First-principles data

compound, space group, functional, result, expt.
dreyerite (BiVO4), -, r²SCAN, frequency of the lowest Γ-point optical mode (negative values denote imaginary frequencies) 68.24 cm⁻¹; coefficient of linear expansion at 300 K averaged over the three principal axes 8.191 10⁻⁶/K; α⊥c(300 K) 5.562 10⁻⁶/K; CTE ∥ c at 300 K 13.45 10⁻⁶/K; Grüneisen constant γ at 300 K 1.358; Cp at 300 K 116.64 J/(mol K), "BiVO4 (monoclinic, C2/c): linear thermal expansion coefficient 4.664 10⁻⁶/K (ceramic, 298 to 508 K, dilatometry)"
MgSiSb2, "I-42d, tetragonal", PET-OMAD-S (machine-learned potential), frequency of the lowest Γ-point optical mode (negative values denote imaginary frequencies) 37.08 cm⁻¹; coefficient of linear expansion at 300 K averaged over the three principal axes 2.366 10⁻⁶/K; Grüneisen constant γ at 300 K 0.250; Cp at 300 K 91.92 J/(mol K); standard entropy at 298.15 K 144.52 J/(mol K), -
Ba2TiPdO6, "Fm-3m, cubic", GGA-PBEsol, frequency of the lowest Γ-point optical mode (negative values denote imaginary frequencies) 129.4 cm⁻¹; coefficient of linear expansion at 300 K averaged over the three principal axes 10.53 10⁻⁶/K; Grüneisen constant γ at 300 K 2.007; Cp at 300 K 208.4 J/(mol K); standard entropy at 298.15 K 218.7 J/(mol K); birefringence (ne − no) 0.000, -
Sr2CuO2Br, R-3m, r²SCAN, frequency of the lowest Γ-point optical mode (negative values denote imaginary frequencies) 57.61 cm⁻¹; coefficient of linear expansion at 300 K averaged over the three principal axes 11.48 10⁻⁶/K; Grüneisen constant γ at 300 K 1.098; Cp at 300 K 133.44 J/(mol K); standard entropy at 298.15 K 192.24 J/(mol K), -
La2YAlO6, "R-3, rhombohedral", GGA-PBEsol, frequency of the lowest Γ-point optical mode (negative values denote imaginary frequencies) 78.86 cm⁻¹; direction-averaged optical dielectric constant 4.768; coefficient of linear expansion at 300 K averaged over the three principal axes 6.231 10⁻⁶/K; Grüneisen constant γ at 300 K 1.118; Cp at 300 K 201.5 J/(mol K); standard entropy at 298.15 K 221.5 J/(mol K), -
LaPtSb, "F-43m, cubic", GGA-PBEsol, frequency of the lowest Γ-point optical mode (negative values denote imaginary frequencies) 92.22 cm⁻¹; coefficient of linear expansion at 300 K averaged over the three principal axes 12.02 10⁻⁶/K; Grüneisen constant γ at 300 K 2.230; Cp at 300 K 74.79 J/(mol K); standard entropy at 298.15 K 133.77 J/(mol K), -
Sr2TiNbO6, "I4/m, tetragonal", PET-OMAD-S (machine-learned potential), frequency of the lowest Γ-point optical mode (negative values denote imaginary frequencies) 49.53 cm⁻¹; coefficient of linear expansion at 300 K averaged over the three principal axes 9.219 10⁻⁶/K; α⊥c(300 K) 14.56 10⁻⁶/K; CTE ∥ c at 300 K -1.458 10⁻⁶/K; Grüneisen constant γ at 300 K 1.736; Cp at 300 K 204.4 J/(mol K), -
hcp Ir, -, GGA-PBEsol, frequency of the lowest Γ-point optical mode (negative values denote imaginary frequencies) 127.4 cm⁻¹; coefficient of linear expansion at 300 K averaged over the three principal axes 6.356 10⁻⁶/K; α⊥c(300 K) 6.241 10⁻⁶/K; CTE ∥ c at 300 K 6.587 10⁻⁶/K; Grüneisen constant γ at 300 K 2.538; Cp at 300 K 25.14 J/(mol K), "Ir (Fm-3m): linear thermal expansion coefficient 6.6 10⁻⁶/K (polycrystal, 291 to 373 K), Grüneisen parameter 1.97; Ir (fcc, Fm-3m): linear thermal expansion coefficient 6.5 10⁻⁶/K (293 to 373 K), linear thermal expansion coefficient 6.6 10⁻⁶/K (293 K), heat capacity 25 J/(mol K)"
RuCuAl6, "Fm-3m, cubic", GGA-PBEsol, frequency of the lowest Γ-point optical mode (negative values denote imaginary frequencies) 102.5 cm⁻¹; coefficient of linear expansion at 300 K averaged over the three principal axes 18.89 10⁻⁶/K; Grüneisen constant γ at 300 K 2.730; Cp at 300 K 191.36 J/(mol K); standard entropy at 298.15 K 230.00 J/(mol K), -
Ta2CrRu, "Fm-3m, cubic", GGA-PBEsol, frequency of the lowest Γ-point optical mode (negative values denote imaginary frequencies) 168.3 cm⁻¹; coefficient of linear expansion at 300 K averaged over the three principal axes 5.636 10⁻⁶/K; Grüneisen constant γ at 300 K 1.712; Cp at 300 K 94.56 J/(mol K); standard entropy at 298.15 K 121.16 J/(mol K), -
Co2GaAl, "P4/mmm, tetragonal", PET-OMAD-S (machine-learned potential), frequency of the lowest Γ-point optical mode (negative values denote imaginary frequencies) 192.0 cm⁻¹; coefficient of linear expansion at 300 K averaged over the three principal axes 10.77 10⁻⁶/K; Grüneisen constant γ at 300 K 1.792; Cp at 300 K 90.92 J/(mol K); standard entropy at 298.15 K 99.28 J/(mol K), -
YZr3N4, "Pm-3m, cubic", r²SCAN, frequency of the lowest Γ-point optical mode (negative values denote imaginary frequencies) 190.2 cm⁻¹; coefficient of linear expansion at 300 K averaged over the three principal axes 6.938 10⁻⁶/K; Grüneisen constant γ at 300 K 1.863; Cp at 300 K 163.68 J/(mol K); standard entropy at 298.15 K 155.84 J/(mol K), -
InAlBAs3, Pmn21, r²SCAN, frequency of the lowest Γ-point optical mode (negative values denote imaginary frequencies) 51.49 cm⁻¹; coefficient of linear expansion at 300 K averaged over the three principal axes 5.501 10⁻⁶/K; Grüneisen constant γ at 300 K 0.754; Cp at 300 K 130.20 J/(mol K); standard entropy at 298.15 K 167.10 J/(mol K), -
Al3In3P4As2, "P3m1, trigonal", r²SCAN, frequency of the lowest Γ-point optical mode (negative values denote imaginary frequencies) 37.68 cm⁻¹; coefficient of linear expansion at 300 K averaged over the three principal axes 3.117 10⁻⁶/K; Grüneisen constant γ at 300 K 0.452; Cp at 300 K 265.2 J/(mol K); standard entropy at 298.15 K 353.9 J/(mol K), -
CdAlAsTe, R3m, r²SCAN, frequency of the lowest Γ-point optical mode (negative values denote imaginary frequencies) 44.74 cm⁻¹; coefficient of linear expansion at 300 K averaged over the three principal axes 5.829 10⁻⁶/K; α⊥c(300 K) 6.015 10⁻⁶/K; CTE ∥ c at 300 K 5.457 10⁻⁶/K; Grüneisen constant γ at 300 K 0.690; Cp at 300 K 94.00 J/(mol K), -
LiPN2, I-42d, GGA-PBEsol, frequency of the lowest Γ-point optical mode (negative values denote imaginary frequencies) 317.7 cm⁻¹; coefficient of linear expansion at 300 K averaged over the three principal axes 6.864 10⁻⁶/K; Grüneisen constant γ at 300 K 1.108; Cp at 300 K 58.44 J/(mol K); standard entropy at 298.15 K 39.992 J/(mol K), -
VB2, "R-3m, rhombohedral", r²SCAN, frequency of the lowest Γ-point optical mode (negative values denote imaginary frequencies) 389.0 cm⁻¹; coefficient of linear expansion at 300 K averaged over the three principal axes 4.996 10⁻⁶/K; α⊥c(300 K) 4.942 10⁻⁶/K; CTE ∥ c at 300 K 5.102 10⁻⁶/K; Grüneisen constant γ at 300 K 1.186; Cp at 300 K 49.29 J/(mol K), "VB2 (P6/mmm): linear thermal expansion coefficient 7.6 10⁻⁶/K (300 to 1300 K), linear thermal expansion coefficient 4.7 10⁻⁶/K (in the basal plane, 300 K, high-temperature X-ray powder diffraction); VB2 (hexagonal, P6/mmm): linear thermal expansion coefficient 7.56 10⁻⁶/K, heat capacity 48.6 J/(mol K)"
Ga4P2AsSb, P-4m2, r²SCAN, frequency of the lowest Γ-point optical mode (negative values denote imaginary frequencies) 53.33 cm⁻¹; coefficient of linear expansion at 300 K averaged over the three principal axes 6.094 10⁻⁶/K; Grüneisen constant γ at 300 K 0.811; Cp at 300 K 182.56 J/(mol K); standard entropy at 298.15 K 242.48 J/(mol K), -
rutile SnO2, "P4_2/mnm, tetragonal", PET-OMAD-S (machine-learned potential), frequency of the lowest Γ-point optical mode (negative values denote imaginary frequencies) 49.04 cm⁻¹; coefficient of linear expansion at 300 K averaged over the three principal axes 3.755 10⁻⁶/K; α⊥c(300 K) 4.306 10⁻⁶/K; CTE ∥ c at 300 K 2.652 10⁻⁶/K; Grüneisen constant γ at 300 K 0.780; Cp at 300 K 56.85 J/(mol K), "linear thermal expansion coefficient 3.53 10⁻⁶/K, linear thermal expansion coefficient 4.3 10⁻⁶/K (in the basal plane, 300 to 680 K), linear thermal expansion coefficient 3.9 10⁻⁶/K (cassiterite, along c, 313 K), Grüneisen parameter 0.892 (rutile, 298 K, thermodynamic, from measured expansion, bulk modulus and heat capacity), heat capacity 52.6 J/(mol K) (tetragonal, 298 K)"
WC-type ZrSe, -, r²SCAN, frequency of the lowest Γ-point optical mode (negative values denote imaginary frequencies) 227.8 cm⁻¹; coefficient of linear expansion at 300 K averaged over the three principal axes 7.940 10⁻⁶/K; Grüneisen constant γ at 300 K 1.536; Cp at 300 K 47.32 J/(mol K); standard entropy at 298.15 K 59.96 J/(mol K), -
ScAlN2, "P2/m, monoclinic", PET-OMAD-S (machine-learned potential), frequency of the lowest Γ-point optical mode (negative values denote imaginary frequencies) 165.2 cm⁻¹; coefficient of linear expansion at 300 K averaged over the three principal axes 9.029 10⁻⁶/K; Grüneisen constant γ at 300 K 1.935; Cp at 300 K 73.64 J/(mol K); standard entropy at 298.15 K 57.40 J/(mol K), -
BaAuO2, "C2/m, monoclinic", GGA-PBEsol, frequency of the lowest Γ-point optical mode (negative values denote imaginary frequencies) 43.47 cm⁻¹; direction-averaged optical dielectric constant 6.062; coefficient of linear expansion at 300 K averaged over the three principal axes 8.788 10⁻⁶/K; Grüneisen constant γ at 300 K 1.064; Cp at 300 K 86.72 J/(mol K); standard entropy at 298.15 K 125.76 J/(mol K), -
InAl2SbAs2, "P3m1, trigonal", GGA-PBEsol, frequency of the lowest Γ-point optical mode (negative values denote imaginary frequencies) 43.85 cm⁻¹; coefficient of linear expansion at 300 K averaged over the three principal axes 4.077 10⁻⁶/K; α⊥c(300 K) 4.147 10⁻⁶/K; CTE ∥ c at 300 K 3.937 10⁻⁶/K; Grüneisen constant γ at 300 K 0.507; Cp at 300 K 137.94 J/(mol K), -
L12 NbZn3, "Pm-3m, cubic", GGA-PBEsol, frequency of the lowest Γ-point optical mode (negative values denote imaginary frequencies) 149.2 cm⁻¹; coefficient of linear expansion at 300 K averaged over the three principal axes 10.42 10⁻⁶/K; Grüneisen constant γ at 300 K 1.646; Cp at 300 K 96.60 J/(mol K); standard entropy at 298.15 K 129.20 J/(mol K), -
V2Sn, "I4/mmm, tetragonal", PET-OMAD-S (machine-learned potential), frequency of the lowest Γ-point optical mode (negative values denote imaginary frequencies) 179.5 cm⁻¹; coefficient of linear expansion at 300 K averaged over the three principal axes 9.594 10⁻⁶/K; Grüneisen constant γ at 300 K 1.731; Cp at 300 K 70.59 J/(mol K); standard entropy at 298.15 K 88.89 J/(mol K), -
CuHf3N4, "Pm-3m, cubic", GGA-PBEsol, frequency of the lowest Γ-point optical mode (negative values denote imaginary frequencies) 88.68 cm⁻¹; coefficient of linear expansion at 300 K averaged over the three principal axes 7.462 10⁻⁶/K; Grüneisen constant γ at 300 K 2.017; Cp at 300 K 163.84 J/(mol K); standard entropy at 298.15 K 187.84 J/(mol K), -
wakefieldite (YVO4), -, PET-OMAD-S (machine-learned potential), frequency of the lowest Γ-point optical mode (negative values denote imaginary frequencies) 102.3 cm⁻¹; coefficient of linear expansion at 300 K averaged over the three principal axes 4.066 10⁻⁶/K; Grüneisen constant γ at 300 K 0.679; Cp at 300 K 112.20 J/(mol K); standard entropy at 298.15 K 116.16 J/(mol K), "linear thermal expansion coefficient 7.3 10⁻⁶/K, heat capacity 115 J/(mol K) (zircon, 298 K)"
pyrite-type SiAs2, -, PET-OMAD-S (machine-learned potential), frequency of the lowest Γ-point optical mode (negative values denote imaginary frequencies) 96.31 cm⁻¹; coefficient of linear expansion at 300 K averaged over the three principal axes 10.44 10⁻⁶/K; Grüneisen constant γ at 300 K 1.296; Cp at 300 K 69.21 J/(mol K); standard entropy at 298.15 K 86.01 J/(mol K), -
Pt2AgGa, "P4/mmm, tetragonal", r²SCAN, frequency of the lowest Γ-point optical mode (negative values denote imaginary frequencies) 64.98 cm⁻¹; coefficient of linear expansion at 300 K averaged over the three principal axes 12.54 10⁻⁶/K; Grüneisen constant γ at 300 K 2.549; Cp at 300 K 99.80 J/(mol K); standard entropy at 298.15 K 160.56 J/(mol K), -
Sc2AlN3, "P2_1/m, monoclinic", r²SCAN, frequency of the lowest Γ-point optical mode (negative values denote imaginary frequencies) 175.0 cm⁻¹; coefficient of linear expansion at 300 K averaged over the three principal axes 8.069 10⁻⁶/K; Grüneisen constant γ at 300 K 1.871; Cp at 300 K 110.82 J/(mol K); standard entropy at 298.15 K 86.34 J/(mol K), -
Mg2Sc6O, "Fm-3m, cubic", GGA-PBEsol, frequency of the lowest Γ-point optical mode (negative values denote imaginary frequencies) 60.95 cm⁻¹; coefficient of linear expansion at 300 K averaged over the three principal axes 10.85 10⁻⁶/K; Grüneisen constant γ at 300 K 1.114; Cp at 300 K 214.74 J/(mol K); standard entropy at 298.15 K 260.10 J/(mol K), -
BaWO4, "I4_1/amd, tetragonal", r²SCAN, frequency of the lowest Γ-point optical mode (negative values denote imaginary frequencies) 53.15 cm⁻¹; Grüneisen constant γ at 300 K 0.383; Cp at 300 K 116.88 J/(mol K); standard entropy at 298.15 K 163.38 J/(mol K), "BaWO4 (I41/a): heat capacity 133.8 J/(mol K) (298 K), standard entropy 154.1 J/(mol K) (298 K)"